DFT results

| compound | symmetry | system | theory | remark | result | experiment |
|---|---|---|---|---|---|---|
| Pt4PdMg5 | P4/mmm | - | DFT (r2SCAN) | - | nearest neighbours (Mg–Pt) 2.72 Å; nearest neighbours (Mg–Pd) 2.74 Å | - |
| Mg3HfIn4 | I4/mmm | - | DFT (r2SCAN) | - | nearest neighbours (Hf–In) 3.11 Å; nearest neighbours (Mg–In) 3.11 Å | - |
| SnScY | I4/mmm | - | DFT (r2SCAN) | - | states at Fermi level with spin-orbit coupling 0.62 per eV per atom | - |
| orthorhombic Sr2PdO3(001) with a trigonal MgI2(0001) overlayer | - | - | r2SCAN+rVV10 | - | work of separation 0.297 J/m²; shortest distance across 3.50 Å; interface dipole -0.0195 eV | - |
| olivine-type GdNaGeO4 | - | evaluated at temperature T = 600 K | DFT (r2SCAN) | - | cubic forces at classical thermal displacements percent of harmonic 22; four phonon percent of heat carrying phonons scattering 11; tunnelling percent of conductivity 20 | - |
| Ti4BN2 | C2/m | - | DFT (r2SCAN) | - | volume 11 Å³/atom | - |
| Nd2BC | C2/m | - | r2SCAN+rVV10 | - | nearest neighbours (B–C) 1.49 Å; nearest neighbours (Nd–C) 2.45 Å | - |
| LiNa5O6 | R32 | - | DFT (r2SCAN) | - | hole mass (harmonic mean over directions) 2.929 m_e; highest zone-centre vibration of the computed cell 765.7 cm⁻¹ | - |
| CoDy2Ge2 | C2/m | - | DFT (r2SCAN) | - | states at the Fermi level per eV per atom of its element (Dy 5d) 0.65; states at the Fermi level per eV per atom of its element (Co 3d) 0.58; states at the Fermi level per eV per atom of its element (Ge 4s) 0.014; states at the Fermi level per eV per atom of its element (Ge 4p) 0.15 | - |
| La2YS3 | P-3m1 | - | DFT (r2SCAN) | - | unscreened plasma energy of free electrons 5.47 eV; least unscreened plasma energy over polarisations 5.32 eV; lowest plasmon 12.08 eV; plasmonic quality −ε1/ε2 at 633 nm 1.8; sunlight absorbed by an opaque piece 33 %; daylight through a 10 nm film 75 % | - |
| Fe7Ge3 | C2/m | - | DFT (r2SCAN) | - | energy of formation 0.0 eV/atom | - |
| TaGaSrO5 | C2/c | - | r2SCAN shifted to the HSE06 gap | - | refractive index at long wavelengths 1.91; electronic permittivity 3.65; refractive index at 589 nm 1.95; birefringence at long wavelengths 0.017; birefringence at 589 nm 0.021; Abbe number 37 | - |
| GaPtSc4O | Cmcm | - | DFT (r2SCAN) | - | colour CIELAB (L*) 75; colour CIELAB (a*) -3; colour CIELAB (b*) 7; colour CIELAB (C*) 7 | - |
| Ti2InN | P63/mmc | at 300 K | DFT (r2SCAN) | - | frequency below which heat is carried (50%) 106 cm-1; frequency below which heat is carried (90%) 217 cm-1 | - |
| ordered AlAs0.5Sb0.5 | Fdd2 | - | DFT (r2SCAN) | - | volume 26 Å³/atom | - |
| LiBe2AlGe4S8Cl8 | Cc | - | hybrid DFT (HSE06) | - | calculated band gap 3.7 eV | - |
| In0.3125Al0.6875As/InAs0.4375P0.5625 interface (substrate: InAs0.4375P0.5625(001)) | - | - | HSE06 + spin-orbit coupling | - | electron barrier from the first layer into the second -0.660 eV; hole barrier from the first layer into the second 0.0208 eV; calculated first layer's gap 1.52 eV; calculated second layer's gap 0.876 eV | - |
| chalcopyrite silver gallium sulfide | - | - | r2SCAN+D3 | - | longitudinal speed of sound 4.52 km/s; transverse speed of sound 2.00 km/s; Debye temperature 240 K | Debye temperature = 255 K |
| TiCuLaBaO6 | Pma2 | - | r2SCAN+U | - | mass that the first step gives off as O2 1.7 % | - |
| SrCuTeF | P4/nmm | - | DFT (r2SCAN) | - | energy of formation -2.1 eV/atom | - |
| Ga4Zn3AgLa2 | P-4m2 | - | DFT (r2SCAN) | - | plasma frequency 4.75 eV; rms Fermi velocity 7.27 ×10⁵ m/s; resistivity times mean free path 16.3 ×10⁻¹⁶ Ω m²; lowest plasma frequency 4.16 eV; highest plasma frequency 5.01 eV; resistivity times mean free path along best axis 14.3 ×10⁻¹⁶ Ω m² | - |
| D88 pentatitanium trisilicide | - | - | revPBE+D3 | - | net moment 0.0 μB/atom | - |
| L12 Co3V | - | - | DFT (PBEsol) | - | energy of formation -0.2 eV/atom | - |
| InScS3 | Cmc21 | - | DFT (r2SCAN) | - | volume 24 Å³/atom | - |
| NpNaCl4 | Imma | - | r2SCAN+rVV10 | - | nearest neighbours (Np–Cl) 2.70 Å; nearest neighbours (Na–Cl) 2.73 Å | - |
| ordered Mg2Sn0.5Ge0.5 | R-3m | - | r2SCAN + spin-orbit coupling | The undoped crystal's own electrons and holes change the coefficient by 10 μV/K or more up to 10¹⁹ per cm³ at 300 K, up to 10¹⁹ at 600 K and up to 10²⁰ at 900 K, and the second set's often at heavier doping and lower temperature too. Those values, of which some even have their sign reversed, hang on the gap, and on giving electrons and holes the same relaxation time. r2SCAN usually makes a gap too narrow. HSE06 gives these bands a gap of 0.13 eV | undoped conductivity over relaxation time (300 K) 0.37 ×10¹⁸ per Ω m s; undoped conductivity over relaxation time (600 K) 2.1 ×10¹⁸ per Ω m s; undoped conductivity over relaxation time (900 K) 5.7 ×10¹⁸ per Ω m s | - |
| film of crystalline ZrC on a-HfO2, with 7 interfacial O atoms per nm² | - | - | DFT (r2SCAN) | a learned potential made the glass; this method failed its lab check | effective work function 3.720 eV | - |
| LiBiGe3Te5 | R3m | - | r2SCAN+rVV10 | - | distance to the next valence band 0.14 eV | - |
| Re2Si | Fddd | - | DFT (r2SCAN) | - | energy of formation -0.1 eV/atom | - |
| Pu2PaTl2S6 | C2/m | - | r2SCAN+rVV10 | - | electron density of states mass 16 m_e; effective density of conduction states at 300 K 1.6e+21 per cm³; distance to the next conduction band of its spin 0.02 eV; hole density of states mass 16 m_e; effective density of valence states at 300 K 1.6e+21 per cm³; distance to the next valence band of its spin 0.63 eV | - |
| Al12Ga3Zn | P4/mmm | - | DFT (r2SCAN) | - | field gradient Vzz (Zn) -0.28 ×10²¹ V/m²; field gradient's asymmetry (Zn) 0.00; quadrupole coupling size (Zn) 0.839 MHz; highest NQR line (Zn) 0.252 MHz | - |
| WTa2Te6 | C2/m | - | r2SCAN+rVV10 | - | resistivity times mean free path along worst axis 147 ×10⁻¹⁶ Ω m² | - |